DFT results

Y9Sn4Se10 (yttrium tin selenide) (Cm, #8) was studied in r²SCAN, where its atomic volume equals 26.5 Å³/atom.
Within r²SCAN, Hg3SeTe2 (I-4m2, #119) is found to have an atomic volume of 33.5 Å³/atom.
the Ba-La-Cu compound BaLa2Cu6 (P6/mmm, #191) was studied in r²SCAN, where its atomic volume equals 21.7 Å³/atom.
Within CHGNet 0.3.0+D3(BJ) (machine-learned potential), BN (F-43m) is found to have an atomic volume of 5.8 Å³/atom. Experiment gives BN (F-43m) a volume of 5.91 Å³/atom (diffraction).